formula & symmetry & case & measured & functional & remark & result \\
\hline
silver manganese indium selenide (Ag2MnInSe4) & I-4 & - & - & r2SCAN+rVV10 & - & S$_{vib}$(50 K) 74.4 J/(mol K); S$_{vib}$(100 K) 156.0 J/(mol K); S$_{vib}$(200 K) 272.0 J/(mol K); S$_{vib}$(298 K) 347.2 J/(mol K); S$_{vib}$(600 K) 484.0 J/(mol K); S$_{vib}$(1000 K) 584.8 J/(mol K) \\
intermetallic Ni$_{2}$ZnGa$_{4}$ & R$\bar{3}$m, #166 & - & - & r2SCAN meta-GGA & - & energy above the convex hull 93 meV/atom; cohesive energy E$_{c}$ 3.39 eV/atom; N(E$_{F}$) 0.40 per eV per atom; bare Sommerfeld coefficient 6.65 mJ/(mol K²); ρ$_{calc}$ 7.05 g/cm³ \\
intermetallic Sc$_{3}$Rh$_{4}$Cu & R$\bar{3}$m, #166 & - & - & r2SCAN meta-GGA & - & energy above the convex hull 0.0 meV/atom; cohesive energy E$_{c}$ 5.56 eV/atom; N(E$_{F}$) 0.39 per eV per atom; bare Sommerfeld coefficient 7.36 mJ/(mol K²); ρ$_{calc}$ 8.21 g/cm³ \\
thulium iron silicide (TmFe2Si2) & I4/mmm & - & - & PBEsol+DMFT & - & linear specific heat coefficient γ 17.595 mJ/(mol K²) \\
cotunnite-type PbBr2 & Pnma & at 2 GPa & PbBr2 (Pnma) at ambient pressure: heat capacity 79.088 J/(mol K) (298 K), standard entropy 161.1 J/(mol K) (298 K) & PET-OMAD-S (machine-learned potential) & - & lowest q = 0 optical phonon frequency ν$_{opt}$ (minus sign if imaginary) 21.23 cm-1; mean linear expansion coefficient α at room temperature 20.30 ×10⁻⁶ K⁻¹; Gruneisen gamma at room temperature 1.472; molar heat capacity at constant pressure and 300 K 75.63 J/(mol K); entropy S at T = 298.15 K 151.89 J/(mol K) \\
rocksalt TiN & Fm$\bar{3}$m, #225 & - & Sommerfeld coefficient 3.3 mJ/(mol K²) (B1, low-temperature specific heat) & r2SCAN meta-GGA & - & superconducting energy gap 1.8 meV; relative spread of the superconducting gap 36 %; superconducting London penetration depth 33 nm; superconducting coherence length 49 nm; γ (with electron-phonon mass enhancement) 3.4 mJ/(K² mol of formula units); density of states at the Fermi level for both spins 0.41 per eV per atom \\
tantalum niobium vanadium nitride TaNbVN$_{3}$ & P3, #143 & - & - & PBEsol+DMFT & - & linear specific heat coefficient γ 4.014 mJ/(mol K²) \\
platinum silicide PtSi & Cmcm, #63 & - & PtSi (MnP type, Pnma): density 12.4 g/cm³; PtSi (Pnma): formation enthalpy -120 kJ/mol (298.15 K) & r2SCAN meta-GGA & - & energy above the convex hull 73 meV/atom; cohesive energy E$_{c}$ 5.79 eV/atom; N(E$_{F}$) 0.27 per eV per atom; bare Sommerfeld coefficient 1.28 mJ/(mol K²); ρ$_{calc}$ 11.53 g/cm³; formation energy with SOC -0.595 eV/atom \\
intermetallic La$_{3}$AuIn$_{2}$ & P4/mmm, #123 & - & - & r2SCAN meta-GGA & - & energy above the convex hull 40 meV/atom; cohesive energy E$_{c}$ 4.04 eV/atom; N(E$_{F}$) 0.77 per eV per atom; bare Sommerfeld coefficient 10.92 mJ/(mol K²); ρ$_{calc}$ 7.91 g/cm³; formation energy with SOC -0.708 eV/atom \\
iron nickel silicide Fe$_{5}$Ni$_{4}$Si$_{3}$ & Imm2, #44 & Imm2 order with 83% unlike pairs & - & PBEsol+DMFT & - & linear specific heat coefficient γ 92.70 mJ/(mol K²) \\
strontium vanadium fluoride SrV$_{2}$F$_{6}$ & P$\bar{3}$1m, #162 & - & - & r2SCAN+U & - & isochoric molar heat capacity at 50 K 42.3 J/(mol K); isochoric molar heat capacity at 100 K 98.1 J/(mol K); isochoric molar heat capacity at 200 K 165.6 J/(mol K); isochoric molar heat capacity at 298 K 193.5 J/(mol K); isochoric molar heat capacity at 600 K 216.0 J/(mol K); isochoric molar heat capacity at 1000 K 221.4 J/(mol K) \\
Y3Fe7Co2 & R-3m & - & - & r2SCAN meta-GGA & - & energy above the convex hull 54 meV/atom; cohesive energy E$_{c}$ 4.57 eV/atom; N(E$_{F}$) 0.55 per eV per atom; bare Sommerfeld coefficient 15.5 mJ/(mol K²); ρ$_{calc}$ 6.88 g/cm³ \\
ordered SrSe$_{0.5}$S$_{0.5}$ & R$\bar{3}$m, #166 & - & - & r2SCAN+rVV10 & - & S$_{vib}$(50 K) 7.8 J/(mol K); S$_{vib}$(100 K) 26.4 J/(mol K); S$_{vib}$(200 K) 55.0 J/(mol K); S$_{vib}$(298 K) 73.6 J/(mol K); S$_{vib}$(600 K) 107.6 J/(mol K); S$_{vib}$(1000 K) 133.0 J/(mol K) \\
La2BiS & R-3m & - & - & r2SCAN+rVV10 & - & energy above the convex hull 68 meV/atom; cohesive energy E$_{c}$ 5.34 eV/atom; N(E$_{F}$) 0.51 per eV per atom; bare Sommerfeld coefficient 4.80 mJ/(mol K²); ρ$_{calc}$ 7.06 g/cm³; formation energy with SOC -1.813 eV/atom \\
intermetallic Mg$_{4}$Pt$_{15}$Al & P4/mmm, #123 & - & - & r2SCAN meta-GGA & - & energy above the convex hull 4 meV/atom; cohesive energy E$_{c}$ 5.43 eV/atom; N(E$_{F}$) 0.87 per eV per atom; bare Sommerfeld coefficient 41.0 mJ/(mol K²); ρ$_{calc}$ 16.82 g/cm³; formation energy with SOC -0.614 eV/atom \\
zirconium iridium silicide ZrIr$_{4}$Si$_{2}$ & Pnma, #62 & - & - & r2SCAN meta-GGA & - & energy above the convex hull 22 meV/atom; cohesive energy E$_{c}$ 7.09 eV/atom; N(E$_{F}$) 0.47 per eV per atom; bare Sommerfeld coefficient 7.70 mJ/(mol K²); ρ$_{calc}$ 14.95 g/cm³; formation energy with SOC -0.847 eV/atom \\
intermetallic Co$_{4}$CuAl$_{3}$ & P4mm, #99 & - & - & PBEsol+DMFT & - & linear specific heat coefficient γ 120.80 mJ/(mol K²) \\
cobalt gallium germanide Co$_{4}$Ga$_{3}$Ge & R$\bar{3}$m, #166 & on the lattice of Co4Ga3Sn & - & PBEsol+DMFT & - & linear specific heat coefficient γ 53.424 mJ/(mol K²) \\
intermetallic MoPt & P4/nmm, #129 & - & - & PBEsol+DMFT & - & linear specific heat coefficient γ 3.114 mJ/(mol K²) \\
Ce$_{2}$SiI$_{2}$ & P$\bar{3}$m1, #164 & - & - & r2SCAN+rVV10 & - & energy above the convex hull 13 meV/atom; cohesive energy E$_{c}$ 4.55 eV/atom; N(E$_{F}$) 0.36 per eV per atom; bare Sommerfeld coefficient 4.30 mJ/(mol K²); ρ$_{calc}$ 5.17 g/cm³ \\
intermetallic Co$_{7}$Ga$_{3}$(100) surface & C2/m, #12 & 11.3 Å film & - & PBEsol+DMFT & doubtful: the cells may differ in a second way, such as a distortion that only some of them made, so their differences needn't come from the stated change & linear specific heat coefficient γ 142.8 mJ/(mol K²) \\
intermetallic WCoNi & Imm2, #44 & - & - & r2SCAN meta-GGA & - & energy above the convex hull 99 meV/atom; cohesive energy E$_{c}$ 5.71 eV/atom; N(E$_{F}$) 0.29 per eV per atom; bare Sommerfeld coefficient 2.01 mJ/(mol K²); ρ$_{calc}$ 13.61 g/cm³; formation energy with SOC 0.078 eV/atom \\
intermetallic Au$_{3}$GaAl$_{8}$ & Pm$\bar{3}$m, #221 & - & - & r2SCAN, harmonic & - & ratio of upper to lower edge energy of the lowest-energy phonon gap with the r2SCAN meta-GGA (taken as 1 if gapless) 1.32; zero-point energy E$_{ZP}$ from r2SCAN phonons 39.1 meV/atom; entropy of lattice vibrations at 298 K at the r2SCAN level 344 J/(mol K) \\
rubidium niobium fluoride Rb$_{2}$NbF$_{6}$ & P$\bar{3}$m1, #164 & - & - & r2SCAN meta-GGA & - & S$_{vib}$(50 K) 45.9 J/(mol K); S$_{vib}$(100 K) 117.0 J/(mol K); S$_{vib}$(200 K) 225.0 J/(mol K); S$_{vib}$(298 K) 300.6 J/(mol K); S$_{vib}$(600 K) 447.3 J/(mol K); S$_{vib}$(1000 K) 559.8 J/(mol K) \\